First-principles data

When fluorite-type PtGa2 [Fm-3m] (-2% biaxial strain in the (110) plane) is calculated with DFT-PBEsol, the density ρ is 10.88 g/cc, the average nearest-neighbor distance is 2.539 angstrom, the distance from gallium to the closest atom in its first coordination shell is 2.539 angstrom, the longest Ga–X distance (X = first-shell neighbor) is 2.564 angstrom and the (110) out-of-plane strain is 2.523 %. We ran DFT-r2SCAN on DyPtGe2 [Immm] and found that its cell volume per atom is 19.2 Å³ per atom. Experiment gives it a volume of 19.13 Å³/atom (diffraction). When Au$_3$In$_2$Sn$_4$ [I-4m2] is calculated with DFT-r2SCAN, the cell volume per atom is 24.7 Å³ per atom. When GeSi$_2$N$_4$ [R3m] ((11-20) plane strained biaxially by +1.2%) is calculated with DFT-PBE, the calculated E$_g$ is 2.56 eV. When BaBiCuS$_3$ [P2$_1$/m] is calculated with r²SCAN, of the electrons alone, the refraction index is 2.741 and the refractive index anisotropy (Δn) is 0.418. We ran DFT-PBEsol on ScAuO2 [P63/mmc] (on the lattice of ScAgO2) and found that its electron band mass is 0.59 mₑ. We ran DFT-r2SCAN on Nb$_2$Si$_3$C$_5$ [Imm2] and found that its lattice constant a is 3.162 angstrom, its b is 16.09 angstrom and its lattice parameter c is 4.672 angstrom. We ran vdW-DF3-opt2 on KTlO [C2/m] and found that its magnetic moment is 0.00 μB/atom. We ran DFT-r2SCAN on Tl$_2$HgSnS$_4$ [I-42m] and found that its m*$_{DOS}$,e is 0.56 mₑ, its smallest principal value of the conduction-band effective mass tensor is 0.38 mₑ, its heaviest principal electron mass is 0.70 mₑ, its energy of the next band above the CBM at the same k-point, relative to the CBM is 1.35 eV, its hole DOS mass is 0.83 mₑ and its effective hole mass m$_h$* along the direction of smallest mass is 0.57 mₑ. When rock-salt manganous oxide is calculated with G0W0 from HSE06, the spin-conserving E$_g$^dir (G0W0/HSE06) is 4.27 eV, the CBM exchange splitting (G0W0, HSE06 starting point) is 0.00 eV, the bandgap from single-shot GW on top of HSE06 is 3.68 eV and the energy separation between spin-up and spin-down valence band maxima from one-shot GW on HSE06 is 0.00 eV. Experiment gives it a band gap of 3.6 eV. We ran PET-OMat-S (machine-learned potential) on LiSnTeSe [R3m] and found that its Voigt–Reuss–Hill shear modulus is 19.25 GPa, its Hill-averaged Young's modulus is 48.44 GPa, its C11 is 63.86 GPa, its C12 is 27.84 GPa, its C13 is 16.69 GPa and its C33 is 53.81 GPa. When Sc2Mg [I4/mmm] is calculated with DFT-r2SCAN, the magnetic moment is 0.38 μB/atom. When kochkarite (PbBi$_4$Te$_7$) ((0001) plane strained biaxially by -1.5%) is calculated with PBE+D3(BJ), the m$_h$* (harmonic average over directions) is 0.068 mₑ, the ΔE vs. the undeformed cell is 3.131 meV per atom and the average in-plane normal stress (+ tensile, − compressive) is -0.995 GPa. We ran DFT-HSE06 on HfSe$_3$ (hafnium triselenide) [P2$_1$/m] and found that its calculated minimum vertical gap between the valence and conduction bands is 1.30 eV and its calculated electronic band gap E$_g$ with SOC included is 0.81 eV. Experimentally, HfSe3 (P21/m) has an optical gap of 1.02 eV (ZrSe3 type, diffuse reflectance spectroscopy). When a 2D sheet of SnPtS$_4$ [C2/m] (3-layer stack) is calculated with PBE+D3(BJ), the cleavage energy E$_{cl}$ is 0.40 J m⁻². When Li2SnSeS2 [Cmc21] is calculated with DFT-r2SCAN, the density ρ is 3.25 g/cc, the decomposition energy (negative if stable) is 2 meV per atom and the cohesive energy is 3.50 eV/atom. We ran DFT-PBEsol on HfZr$_2$NbN$_4$ [I-4m2] and found that its density ρ is 9.315 g/cc, its average nearest-neighbor distance is 2.239 angstrom, its lattice constant a is 4.496 angstrom, its lattice parameter c is 8.992 angstrom and its mean Nb-site bond distance (CN = 6) is 2.248 angstrom. When ZnCdV$_2$O$_7$ [C2] is calculated with DFT-PBE, the calculated E$_g$ is 2.40 eV. When LiMgPO$_4$ (lithium magnesium orthophosphate) [I-4] is calculated with DFT-r2SCAN, the formation energy is -2.66 eV/atom. We ran DFT-PBE on B2 ruthenium monoaluminide [Pm-3m] and found that its density of states N(E) averaged over approximately E$_F$ ± 0.2 eV is 0.814 states/eV per atom, its mean Fermi velocity ⟨v$_F$⟩ is 5.439 10⁵ m/s, its Voigt–Reuss–Hill shear modulus is 107.7 GPa, its Hill-averaged Young's modulus is 274.8 GPa, its C11 is 316.9 GPa and its C12 is 148.5 GPa. Experiment gives RuAl (Pm-3m) a shear modulus of 106 GPa (polycrystal, experimental column of Table 8) and a Young's modulus of 267 GPa (B2). We ran DFT-r2SCAN on Ac$_2$PI [R-3m] and found that its density ρ is 7.26 g/cc, its decomposition energy (negative if stable) is -7 meV per atom, its cohesive energy is 4.49 eV/atom and its density of states at the Fermi level is 0.36 per eV per atom. When fluorite-type cobaltous fluoride is calculated with spin-polarised G0W0 from HSE06, the onset of empty d states above E$_C$ in HSE06-based G0W0 is 1.22 eV. We ran optB88-vdW on LaPdPb$_2$ [P4/mmm] and found that its density of states N(E) averaged over approximately E$_F$ ± 0.4 eV is 0.622 states/eV per atom and its frequency of the highest optical mode at Γ in the computed cell is 138.1 cm-1. When ordered Ga$_{0.5}$Al$_{0.5}$N [R3m] (under uniaxial strain of +1% in the [1-100] direction) is calculated with DFT-PBEsol, the cell volume per atom is 11.0 Å³ per atom. We ran DFT-r2SCAN on CuCrF$_6$ [R-3] and found that its density ρ is 4.30 g/cc, its decomposition energy (negative if stable) is -38 meV per atom and its cohesive energy is 4.00 eV/atom. We ran DFT-r2SCAN on NiZnGe [I4/mmm] and found that its density ρ is 7.43 g/cc, its decomposition energy (negative if stable) is 31 meV per atom, its cohesive energy is 3.51 eV/atom and its density of states at the Fermi level is 0.38 per eV per atom. When TlIrO$_3$ [P6$_3$/mmc] (wavelength: 633, thickness: 10) is calculated with r²SCAN, from the optical spectrum, the Drude plasma energy ħω_p is 3.17 eV. When La2RuGe [Amm2] is calculated with DFT-PBE, the formation energy is -0.53 eV/atom. We ran HSE06@PBE on GaAl$_5$As$_6$ [Cm] and found that its calculated E$_g$ is 1.77 eV. When BiSbO$_3$ [P2$_1$/c] is calculated with r²SCAN+rVV10, the formation energy is -1.41 eV/atom. When SrReO$_4$Cl [Pmn2$_1$] is calculated with DFT-r2SCAN, the cell volume per atom is 16.7 Å³ per atom. We ran PBEsol, quasi-harmonic to first order on NaB$_3$O$_5$ (sodium triborate) [Cc] and found that its direction-averaged linear CTE at 300 K from PBEsol is 16.4 ppm/K, its linear thermal expansivity α averaged from 300 K to 1000 K using the PBEsol functional is 18.0 ppm/K and its average Grüneisen parameter at 300 K (PBEsol) is 0.45.